Calculated properties

r2SCAN+rVV10 gives orthorhombic AmCoFrSe$_{3}$ (Cmcm, No. 63) an energy above hull of 0.0 meV/atom, a states at Fermi level of 0.42 per eV per atom, an unenhanced Sommerfeld coefficient of 5.94 mJ/(mol K²), a density of 6.89 g/cm³ and a formation energy with spin-orbit coupling of -1.294 eV/atom. r²SCAN predicts that Zr2AlGe (P21/m) has an energy above hull of 24 meV/atom, a cohesive energy of 5.48 eV/atom, a states at Fermi level of 0.44 per eV per atom, an unenhanced Sommerfeld coefficient of 4.16 mJ/(mol K²) and a density of 6.08 g/cm³. r²SCAN predicts that rhombohedral RuNp$_{3}$Li$_{3}$S$_{8}$ (R$\bar{3}$m, No. 166) has an energy above hull of 102 meV/atom, a cohesive energy of 4.77 eV/atom, a states at Fermi level of 0.29 per eV per atom, an unenhanced Sommerfeld coefficient of 10.2 mJ/(mol K²), a density of 5.72 g/cm³ and a formation energy with spin-orbit coupling of -1.561 eV/atom. r²SCAN predicts that tetragonal Sn$_{4}$Pt$_{3}$RhCa$_{2}$ (P$\bar{4}$m2, No. 115) has an energy above hull of 55 meV/atom, a cohesive energy of 4.74 eV/atom, a states at Fermi level of 0.45 per eV per atom, an unenhanced Sommerfeld coefficient of 10.7 mJ/(mol K²), a density of 9.45 g/cm³ and a formation energy with spin-orbit coupling of -0.753 eV/atom. r²SCAN gives monoclinic PtScP (P2$_{1}$/m, No. 11) an energy above hull of 8 meV/atom, a cohesive energy of 5.71 eV/atom, a states at Fermi level of 0.19 per eV per atom, an unenhanced Sommerfeld coefficient of 1.35 mJ/(mol K²), a density of 9.53 g/cm³ and a formation energy with spin-orbit coupling of -1.329 eV/atom. r2SCAN+rVV10 predicts that Ba4Ir2CuZn (P-6m2) has an energy above hull of 16 meV/atom, a cohesive energy of 3.95 eV/atom, a states at Fermi level of 0.72 per eV per atom, an unenhanced Sommerfeld coefficient of 13.52 mJ/(mol K²), a density of 6.26 g/cm³ and a formation energy with spin-orbit coupling of -0.195 eV/atom. r²SCAN gives orthorhombic NiBaSi (Pnma, No. 62) an energy above hull of 13 meV/atom, a cohesive energy of 4.31 eV/atom, a states at Fermi level of 0.64 per eV per atom, an unenhanced Sommerfeld coefficient of 4.56 mJ/(mol K²) and a density of 5.03 g/cm³. r²SCAN gives cubic Ni$_{4}$Co$_{25}$ (I$\bar{4}$3m, No. 217) an energy above hull of 72 meV/atom, a cohesive energy of 4.66 eV/atom, a states at Fermi level of 0.96 per eV per atom, an unenhanced Sommerfeld coefficient of 65.5 mJ/(mol K²) and a density of 9.01 g/cm³. r²SCAN gives GdNiZn (P-62m) an energy above hull of 6 meV/atom, a cohesive energy of 3.76 eV/atom, a states at Fermi level of 0.69 per eV per atom, an unenhanced Sommerfeld coefficient of 4.86 mJ/(mol K²) and a density of 8.71 g/cm³. r²SCAN predicts that monoclinic Sn$_{2}$La$_{8}$Ge (C2/m, No. 12) has an energy above hull of 84 meV/atom, a cohesive energy of 4.35 eV/atom, a states at Fermi level of 1.04 per eV per atom, an unenhanced Sommerfeld coefficient of 27.0 mJ/(mol K²), a density of 6.62 g/cm³ and a formation energy with spin-orbit coupling of -0.550 eV/atom. r²SCAN predicts that LaYMo2C3 (Cm) has an energy above hull of 47 meV/atom, a cohesive energy of 6.34 eV/atom, a states at Fermi level of 0.49 per eV per atom, an unenhanced Sommerfeld coefficient of 8.12 mJ/(mol K²) and a density of 6.80 g/cm³. r²SCAN gives cubic CuMgCa$_{4}$ (F$\bar{4}$3m, No. 216) an energy above hull of 14 meV/atom, a cohesive energy of 2.38 eV/atom, a states at Fermi level of 0.94 per eV per atom, an unenhanced Sommerfeld coefficient of 13.32 mJ/(mol K²) and a density of 2.13 g/cm³. r²SCAN predicts that Mn$_{2}$Ta Laves phase has an energy above hull of 0.0 meV/atom, a cohesive energy of 4.90 eV/atom, a states at Fermi level of 0.78 per eV per atom, an unenhanced Sommerfeld coefficient of 5.52 mJ/(mol K²), a density of 11.3 g/cm³ and a formation energy with spin-orbit coupling of -0.101 eV/atom. As measured, it has a formation enthalpy of -43.51 kJ/mol (C14 Laves, MgZn2-type, high-temperature direct synthesis calorimetry). r²SCAN predicts that tetragonal GaZn$_{4}$Au$_{5}$ (P4/mmm, No. 123) has an energy above hull of 53 meV/atom, a cohesive energy of 2.76 eV/atom, a states at Fermi level of 0.22 per eV per atom, an unenhanced Sommerfeld coefficient of 5.3 mJ/(mol K²), a density of 13.73 g/cm³ and a formation energy with spin-orbit coupling of -0.181 eV/atom. r²SCAN gives Sc3Zr8 (C2/m) an energy above hull of 77 meV/atom, a cohesive energy of 5.18 eV/atom, a states at Fermi level of 1.51 per eV per atom, an unenhanced Sommerfeld coefficient of 39.0 mJ/(mol K²) and a density of 5.56 g/cm³. r2SCAN+rVV10 gives monoclinic Ti$_{2}$Te$_{3}$ (P2$_{1}$/m, No. 11) an energy above hull of 0.0 meV/atom, a cohesive energy of 4.34 eV/atom, a states at Fermi level of 0.44 per eV per atom, an unenhanced Sommerfeld coefficient of 5.20 mJ/(mol K²), a density of 6.21 g/cm³ and a formation energy with spin-orbit coupling of -0.863 eV/atom.